Computed values

| formula | symmetry | case | functional | remark | result | measured |
|---|---|---|---|---|---|---|
| LiHg2GaS4 | #121 | - | r2SCAN shifted to the HSE06 gap | - | calculated onset above band gap 0.03 eV; onset of direct absorption at 10 per μm 3.14 eV; direct absorption at 589 nm 2.2 per μm; efficiency of an ideal solar cell 0.5 μm thick by direct absorption 21.8 % | - |
| kagome-staircase Co3V2O8 | - | - | r2SCAN+U | - | volume 11.1 Å³/atom | volume 11.07 Å³/atom (diffraction) |
| tetragonal bilayer Ruddlesden–Popper La3Ni2O7 | - | - | hybrid DFT (HSE06) | - | calculated gap of one spin 3.84 eV | - |
| NdSm3Cu2O8 | #99 | - | r2SCAN shifted to the HSE06 gap | 4f levels left out | calculated onset above band gap 0.86 eV; onset of direct absorption at 10 per μm 3.24 eV; direct absorption at 589 nm 0.00 per μm; efficiency of an ideal solar cell 0.5 μm thick by direct absorption 2.1 % | - |
| MgZr2Rh2 | #127 | - | DFT (r2SCAN) | - | permittivity at 633 nm (ε1) 5.7; permittivity at 633 nm (ε2) 17 | - |
| K2Na3OsO6 | C2/m | - | DFT (r2SCAN) | - | field gradient Vzz (K) 3.27 ×10²¹ V/m²; field gradient's asymmetry (K) 0.58; quadrupole coupling size (K) 4.76 MHz; highest NQR line (K) 2.51 MHz | - |
| Hf-Si-O glass (cation ratio Hf:Si = 67:33) | - | - | DFT (r2SCAN) | a learned potential made the glass | static dielectric constant 12.4 | - |
| BaTa2O6 | #162 | native oxygen interstitial, defect formation energy minimized over growth conditions | r2SCAN with HSE06 band edges | further charges may be stable | formation energy with Fermi level at valence band top (charge 0) 1.82 eV; formation energy with Fermi level at valence band top (charge -1) 4.50 eV; formation energy with Fermi level at valence band top (charge -2) 7.20 eV | - |
| argutite (GeO2) | - | - | DFT (r2SCAN) | - | density 6.22 g/cm³; energy above competing phases -472 meV/atom; cohesive energy 5.00 eV/atom | density 6.28 g/cm³ (rutile, 298 K), cohesive energy 4.9919 eV per atom (tetragonal, 0 K) |
| LaCuOS | #129 | zirconium replacing lanthanum | r2SCAN with HSE06 band edges | - | unpaired electrons (charge +1) 0.00; unpaired electrons (charge 0) 1; unpaired electrons (charge -1) 0.00 | - |
| La4N2Se3 | C2/c | Se on N's site | hybrid DFT (HSE06) | - | transition level above valence band (+1/0) 2.35 eV; transition level below conduction band (+1/0) 0.04 eV | - |
| Ti6TaIn | #166 | - | DFT (r2SCAN) | - | mean Bader charge (Ti) 0.62 e; mean Bader charge (Ta) -2.04 e; mean Bader charge (In) -1.69 e | - |
| NiAuIn2 (0001) | #164 | half a plane of Au termination above In | DFT (r2SCAN) | - | surface energy 1.18 J/m2 | - |
| Ir(111)/NiSi3P4(102) interface | - | - | r2SCAN+rVV10 | this method failed a lab check: work of separation | work of separation 3.32 J/m² | - |
| TiV2Se4 | #43 | - | DFT (r2SCAN) | - | energy of formation -1.15 eV/atom | - |
| InGa2N2As | P3m1 | - | DFT (r2SCAN) | - | volume 16.3 Å³/atom | - |
| Zr3Ni8Zn | #160 | - | DFT (r2SCAN) | - | energy of formation -0.41 eV/atom | - |
| ordered In0.75Ga0.25P | #121 | using the In3GaAs4 cell parameters | hybrid DFT (HSE06) | - | calculated smallest direct gap 0.928 eV | In0.75Ga0.25P (P63mc): band gap 1.6 eV (nanostructure, 10 K, photoluminescence assigned to band-to-band emission) |
| SrSnO3 | P4/mbm | - | DFT (r2SCAN) | - | nearest neighbours (Sn–O) 2.05 Å; nearest neighbours (Sr–O) 2.61 Å | - |
| Au2O3(010)/GaP(110) interface | - | - | r2SCAN+rVV10 | - | work of separation 3.02 J/m²; shortest distance across 1.92 Å; interface dipole 0.602 eV | - |
| Rb2HgSn (310) | #63 | - | DFT (r2SCAN) | - | surface energy 0.25 J/m2 | - |
| BaNi6Ga12 | #166 | - | DFT (r2SCAN) | - | mean interband ε2 from 800 to 2500 nm 53 | - |
| SiGe(110) with an YGa2 overlayer | - | - | DFT (r2SCAN) | - | interface energy 0.51 J/m² | - |
| Na2LiRhH6 | Fm-3m | - | r2SCAN+D3(BJ)-ATM | - | mean electronic relative permittivity 3.874; long-wavelength refractive index (mean over directions) 1.968; birefringence (extraordinary less ordinary index) 0.000 | - |
| Ga2Ti2O7 | #14 | mobile holes (h⁺) | HSE06 + spin-orbit coupling | - | Seebeck coefficient at 600 K (doping 1e+18 per cm³) 696 μV/K; Seebeck coefficient at 600 K (doping 1e+19 per cm³) 498 μV/K; Seebeck coefficient at 600 K (doping 1e+20 per cm³) 303 μV/K; Seebeck coefficient at 600 K (doping 1e+21 per cm³) 130 μV/K | - |
| Cs2MgGe3Se8 | P212121 | - | LAK | - | lattice constant a 7.801 Å; lattice constant b 13.087 Å; lattice constant c 18.170 Å | a = 7.663, b = 12.724, c = 17.772 Å (293 K, diffraction, on the paper's own axes) |
| Na3DyBr6 | #146 | - | r2SCAN+rVV10 | - | electron density of states mass 7.8 m_e; effective density of conduction states at 300 K 5.5e+20 per cm³; distance to the next conduction band 0.02 eV; hole mass 4.3 m_e; hole density of states mass 4.5 m_e; effective density of valence states at 300 K 2.4e+20 per cm³ | - |
| HfNbGe | Pnma | - | DFT (r2SCAN) | - | interband ε2 (0.5 eV) 48; interband ε2 (0.75 eV) 47; interband ε2 (1 eV) 32; interband ε2 (1.25 eV) 30; interband ε2 (1.5 eV) 25; interband ε2 (2 eV) 20 | - |
| B2 VRu | #221 | - | DFT (r2SCAN) | - | net moment 0.40 μB/atom | - |
| ReBrCl3 | C2/m | - | r2SCAN+rVV10 | - | sizes of spin moments (with spin-orbit coupling, Re) 0.95 μB | - |
| CuSe2 | Pa-3 | - | DFT (r2SCAN) | - | interband ε2 (3 eV) 8.7; interband ε2 (5 eV) 8.6 | - |
| K2AgCl4 | #123 | - | r2SCAN+rVV10 | - | distance to the next valence band of its spin 1.05 eV | - |